First-principles data

* monoclinic ScTm2Na3S6 (No. 12): r2SCAN electrons per atom (filled shells, Tm 5d) 1.8, electrons per atom (filled shells, Sc 3d) 1.5, electrons per atom (filled shells, S 3p) 4.9, band centre from the valence band top (filled shells, S 3p) -1.75 eV
* LaCu2(0001) on top of cubic TaN(100): r2SCAN+rVV10 work of separation 2.20 J/m², shortest distance across 2.11 Å, contact potential 1.24 eV
* monoclinic AgScS2 (No. 5): LDA electron effective mass 0.75 m_e
* (111)-oriented cubic InNi4Zr surface (No. 216), top layer In, then Ni: r2SCAN work function 4.6 eV
* tetragonal Sn3CuPt4Sr2 (No. 115): r2SCAN quadrupole coupling size (Cu) 4.22 MHz, highest NQR line (Cu) 2.11 MHz
* orthorhombic PdLa2Te3 (No. 62): r2SCAN+rVV10 electrons per atom (filled shells, La 5d) 1.9, electrons per atom (filled shells, La 4f) 0.2, band centre from the valence band top (filled shells, La 4f) -1.82 eV, electrons per atom (filled shells, Pd 4d) 9.4, band centre from the valence band top (filled shells, Pd 4d) -2.67 eV, electrons per atom (filled shells, Te 5s) 1.7
* Bi3Se4(0001) on top of InGaZnO4(11-20): r2SCAN+rVV10 shortest distance across 2.76 Å, interface dipole -0.541 eV
* BaSnTe2 (R-3m): PBEsol on HSE06 bands + spin-orbit coupling electron mobility at 300 K (mean over directions) 115.0 cm²/(V s), electron mobility at 300 K (in the basal plane) 147.5 cm²/(V s), electron mobility at 300 K (along c) 49.89 cm²/(V s), hole mobility at 300 K (mean over directions) 35.46 cm²/(V s), hole mobility at 300 K (in the basal plane) 40.80 cm²/(V s), hole mobility at 300 K (along c) 24.79 cm²/(V s)
* ScPtSb(100) on top of Si(100), fit 4: r2SCAN+rVV10 work of separation 2.14 J/m², shortest distance across 2.32 Å, interface dipole -0.661 eV
* scheelite calcium tungsten oxide: PET-OMat-S (machine-learned potential) volume 14 Å³/atom [experiment: volume = 13.03 Å³/atom (diffraction)]
* cubic GaCo4Hf (No. 216): r2SCAN states at the Fermi level per eV per atom of its element (Hf 5d) 0.74, states at the Fermi level per eV per atom of its element (Co 3d) 1.57, states at the Fermi level per eV per atom of its element (Ga 4s) 0.047, states at the Fermi level per eV per atom of its element (Ga 4p) 0.86
* rhombohedral Sn4Ni3 (No. 166): r2SCAN electron phonon coupling lambda 0.24, three lowest branches share of lambda 21 %, superconducting temperature 0.00 K, superconducting temperature anisotropic 0.00 K, Sommerfeld coefficient with phonon enhancement 7.1 mJ/(K² mol of formula units), states of both spins at Fermi level 0.35 per eV per atom
* tetragonal InRh4La2Ge3 (No. 115): r2SCAN unscreened plasma energy of free electrons 3.84 eV, least unscreened plasma energy over polarisations 2.70 eV, lowest plasmon 13.55 eV, sunlight absorbed by an opaque piece 43 %, daylight through a 10 nm film 30 %, width of hyperbolic range 0.00 eV
* monoclinic AlRbS2 (No. 15): PBEsol electron effective mass 0.32 m_e
* orthorhombic Ta3B4 (No. 71): r2SCAN thermal pressure at 300 K (a) 4.2 MPa/K, thermal pressure at 300 K (b) 5.1 MPa/K, thermal pressure at 300 K (c) 4.9 MPa/K
* Cs3Eu2F9 (P-3m1): r2SCAN+rVV10 formation energy -3.5 eV/atom
* rhombohedral Cu4ZrMg3 (No. 166): r2SCAN mean Bader basin volume (Mg) 5.9 Å³, mean Bader basin volume (Zr) 15.2 Å³, mean Bader basin volume (Cu) 23.3 Å³
* Ca5Au4Bi (P4/mmm): r2SCAN width of hyperbolic range 0.00 eV, mean interband ε2 from 800 to 2500 nm 16
* tetragonal Ga2Ru4MnGe6 (No. 98): r2SCAN largest atomic moment 2.61 μB, magnetisation 0.00 T, size of the spin polarisation at Fermi level 0.00 %, lead of parallel spins over the best other order -25 meV per magnetic atom
* rhombohedral Sc8N5 (No. 166): r2SCAN rms displacement along one axis at 298 K (Sc) 0.064 Å, rms displacement along one axis at 298 K (N) 0.069 Å
* cubic Np3LaTl4O12 (No. 229): r2SCAN energy above hull 33 meV/atom, cohesive energy 5.51 eV/atom, density 9.33 g/cm³, formation energy with spin-orbit coupling -2.535 eV/atom
* VTcN4H4 (Pmma): r2SCAN+rVV10 density 4.57 g/cm³, energy above competing phases -17 meV/atom, cohesive energy 4.55 eV/atom
* (101)-oriented tetragonal Rb2TeO2F4 surface (No. 87), 5.1 Å thick: HSE06 calculated smallest direct gap 5.525 eV
* AlAs/AlAs0.125P0.875 interface, strained to GaAs (001): HSE06 + spin-orbit coupling electron barrier from the first layer into the second -0.396 eV, hole barrier from the first layer into the second 0.289 eV, calculated first layer's gap 1.971 eV, calculated second layer's gap 1.864 eV